compound & space group & system & theory & remark & result & lab value \\
\hline
HfZrCO & No. 123 & - & DFT (PBEsol) & - & volume per atom 12 Å³/atom & - \\
NbWMo2 & No. 65 & - & PET-OMat-S (machine-learned potential) & - & lowest optical phonon frequency at Γ (imaginary shown as negative) 96.68 1/cm & - \\
RbBr3 & No. 58 & gap: G0W0 & the Bethe-Salpeter equation (on r²SCAN's bands, from G0W0's gap) & - & calculated excitation energy of the lowest bright exciton (using the G0W0 quasiparticle gap) 4.29 eV & - \\
antifluorite K2S & - & under 2 GPa & r²SCAN+D3(BJ) & - & volume per atom 30 Å³/atom & K2S (Fm-3m) at ambient pressure: volume 33.65 Å³/atom (diffraction) \\
K2Au & No. 140 & - & DFT (PBE) & - & ρ 3.63 g/cc; energy above the lowest-energy combination of other phases -16 meV/atom; energy of cohesion 1.80 eV/atom; D(EF) 0.43 per eV per atom & - \\
LaNiSnH2 & No. 194 & - & r2SCAN meta-GGA & - & ρ 7.14 g/cc; energy above the lowest-energy combination of other phases -25 meV/atom; energy of cohesion 3.94 eV/atom; D(EF) 0.33 per eV per atom & - \\
ZnCu2Ge & No. 225 & - & DFT (PBEsol) & doubtful: the cell is unstable against strain in DFT & C11 98.30 GPa; C12 126.7 GPa; C44 19.57 GPa & - \\
NaGe2N3 & No. 36 & - & r²SCAN+rVV10 & - & heat of formation -0.4 eV/atom & - \\
YPt5P & No. 123 & - & DFT (PBEsol) & - & volume per atom 16 Å³/atom & - \\
In3GaSb4 & No. 215 & - & DFT-LDA & - & volume per atom 32 Å³/atom & - \\
CdI2-type MgBr2 & No. 164 & -0.5% (0001) biaxial strain & GW (G₀W₀@PBE) & - & calculated energy band gap 6.5 eV & unstrained MgBr2 (P-3m1): band gap 8.2 eV \\
PbPdF6 & No. 148 & - & r2SCAN meta-GGA & - & ρ 5.75 g/cc; energy above the lowest-energy combination of other phases 16 meV/atom; energy of cohesion 3.44 eV/atom & - \\